CrMo₃Ru₂ (R3̄m, rhombohedral) by AM05 -> volume per atom 14.3 Å³/atom
BaCu₂Rh (R3̄m, rhombohedral) by PBEsol -> formation enthalpy -0.05 eV atom⁻¹
C₁₀H₈CoN₂S₂ (C2/c, monoclinic) by r2SCAN+rVV10 -> B/G 1.99, longitudinal sound velocity 3.85 km/s, vt 2.11 km/s, average acoustic velocity 2.36 km/s, ΘD 308 K, κL,min 0.87 W/m-K
AuLuSi (P6̄m2, hexagonal), +0.75% uniaxial deformation along [0001] by MS0 -> volume per atom 18.5 Å³/atom; vs expt.: unstrained AuLuSi (P-6m2): volume = 18.79 Å³/atom (diffraction)
MgLa2TlN (P4/mmm) by HSE06 -> bulk modulus 73 GPa
Cu₃TaSe₄(110) [P4̄3m] on BiFeO₃(112̄0) [R3c] by r2SCAN+rVV10 -> shortest distance across the interface 1.91 Å, interface dipole Δ -0.56 eV
ZnSbO2Cl (P21/m) by r2SCAN+rVV10 -> main component Vzz of the EFG tensor at Zn 4.19 ×10²¹ V/m², zinc electric field gradient (EFG) asymmetry parameter 0.68, Zn quadrupolar coupling constant CQ (absolute value) 12.4 MHz, highest zero-field quadrupole resonance frequency of the Zn nuclei 3.45 MHz, main component Vzz of the EFG tensor at Sb -31.2 ×10²¹ V/m², antimony electric field gradient (EFG) asymmetry parameter 0.19
GePb₅Sn₂ (Pm, monoclinic), (001) plane strained biaxially by +4.5% by PET-OMat-S (machine-learned potential) -> softest optical mode frequency at q = 0 (negative if unstable) 12.29 cm^-1
Np₂PaRb₃Te₆ (C2/m, monoclinic) by r2SCAN+rVV10 -> shortest Pa–Te bond length 3.15 Å, shortest Np–Te bond length 3.18 Å, shortest Rb–Te bond length 3.61 Å
CsF₄V(0 1 0) surface (P2/c, monoclinic), outermost layer Cs, subsurface Cs and 4 F, from the bulk band edges by HSE06 -> surface ionization potential (IP) 4.51 eV
YAsS4 (P-1), sheet, 1 layer by rev-vdW-DF2 -> calculated energy gap 1.52 eV
CHfN₃Zr₃(1 0 0) surface (Pm3̄m, cubic) by r2SCAN (remark: on the Zr2CN side of (100), C next to Zr, H to C) -> adsorption energy ΔE_ads of CH₄ dissociated into neighboring fragments, calculated with r2SCAN 0.60 eV
CuF₆V (R3̄, rhombohedral) by B3PW91 -> calculated energy gap 1.33 eV
CsNa2Gd2(BO3)(PO4)2 (Cmcm), 155Gd Mössbauer spectrum by r2SCAN -> Gd IS (vs. SmPd₃ source) 0.55 mm/s, Mössbauer quadrupole coupling of gadolinium 2.19 mm/s, main component Vzz of the EFG tensor at Gd 4.98 ×10²¹ V/m², gadolinium electric field gradient (EFG) asymmetry parameter 0.43
MoWB2O8 (P-4), 1 + 1 superlattice by HSE06 (remark: doubtful: it includes the strain energy of another functional's geometry) -> formation enthalpy -2.00 eV atom⁻¹
Ba₂Ge₃Li (Fddd, orthorhombic) by r2SCAN -> E_above_hull 0.0 meV/atom, cohesive energy of the solid 3.55 eV atom⁻¹, theoretical density 4.93 g/cc